First-principles data

[evGW0] BrCl2Cs (Pnma): computed energy gap = 5.89 eV
[LDA] MoSe2 (P21/m), two-dimensional (2D) nanosheet, 3 monolayers: cleaving energy = 0.24 J/m²
[GGA-PBEsol] Ga2AlP2Sb (Cm): lowest zone-center optical phonon frequency (negative if imaginary) = 69.96 cm^-1
[HSEsol] Br4Cs2I2Pd (Cmmm): cell volume per atom = 36.3 Å3/atom [measured: Br4Cs2I2Pd (I4/mmm): volume = 36.38 Å³/atom (diffraction)]
[r²SCAN+rVV10] Br4SeW (I4): total magnetic moment per atom = 0.00 μB/atom
[r²SCAN+rVV10] AsCdPd (F-43m): cell volume per atom = 19.5 Å3/atom
[r²SCAN+U] CoLiO8S2 (C2/m): formation energy per atom = -1.61 eV/atom
[GGA-PBEsol] AsB2N (P-4m2), +1% (001) biaxial strain: G_VRH = 167.8 GPa, Hill Young's modulus E_H = 390.7 GPa, elastic stiffness constant C11 = 413.0 GPa, elastic stiffness constant C12 = 47.62 GPa, elastic stiffness constant C13 = 101.4 GPa, elastic stiffness constant C33 = 423.6 GPa
[PBEsol, of the electrons alone, at long wavelengths] NaO3Ta (R3c): refractive index n = 2.268, birefringence = 0.004
[r²SCAN] ordered RhGa0.5Al0.5 (P4/mmm): computed energy gap = 0.00 eV
[r²SCAN] Mn2N (P4/mmm): total magnetic moment per atom = 0.00 μB/atom
[r²SCAN] AuORb (I4/mmm): shear modulus G = 13 GPa, E = 34 GPa
[r²SCAN] GaAs doped to 10^19.4 cm⁻³ with beryllium, grown at 750 °C in 10^−1 bar of hydrogen with the anion chemical potential a fraction 0.5 of the way from the anion-poor to the anion-rich limit, and subsequently annealed at 400 °C: log10 of the hole concentration in cm⁻³ = 19.40, supersaturation expressed as a chemical potential difference = -0.554 eV
[r²SCAN+rVV10] BrCLiO2 (I4/m): density ρ = 2.23 g/cm³, energy above the lowest-energy combination of other phases = 46 meV atom⁻¹, atomisation energy per atom = 4.78 eV/atom
[r²SCAN] B6CrNb2 (P6/mmm), NSP calculation: cell volume per atom = 8.6 Å3/atom
[r²SCAN] cubic perovskite GeO3Pb: density ρ = 9.54 g/cm³ [measured: GeO3Pb (phase not stated): density = 6.54 g/cm³ (single crystal)]
[PET-OMat-S (machine-learned potential)] KCdSb (P4/nmm), +2% biaxial strain in the (001) plane: lowest zone-center optical phonon frequency (negative if imaginary) = 42.85 cm^-1
[GGA-PBE] NiPtS2 (R3m), two-dimensional (2D) nanosheet, thickness 1 layer: near-Fermi-level density of states (DOS, window half-width ≈ 0.2 eV) = 0.604 states/eV per atom
[r²SCAN] Ni2FeTe2 (P21/m): largest atomic magnetic moment = 3.10 Bohr magnetons, saturation magnetisation μ_0M_s = 0.00 T, abs((N_↑ − N_↓)/(N_↑ + N_↓)) at E_F = 0.0 %, energy gain of the FM state over the most stable alternative spin configuration = -23 meV per magnetic atom
[GGA-PBE] LaUIr2Si6 (P4mm): total magnetic moment per atom = 0.24 μB/atom
[GGA-PBEsol] HgZnS2 (P3m1) (remark: without LO-TO splitting): ω_max(Γ) = 327 cm^-1
[PBE0@PBE] GeSi3 (P3m1), (11-20) surface, 3.8 Å film, hydrogen-capped: computed lowest direct bandgap = 4.683 eV
[GGA-PBE] CeTe (Fm-3m): density ρ = 6.86 g/cm³, energy above the lowest-energy combination of other phases = -149 meV atom⁻¹, atomisation energy per atom = 4.78 eV/atom, DOS at the Fermi level = 3.20 per eV per atom
[r²SCAN+rVV10] AsIn3Se3 (Cm): formation energy per atom = -0.58 eV/atom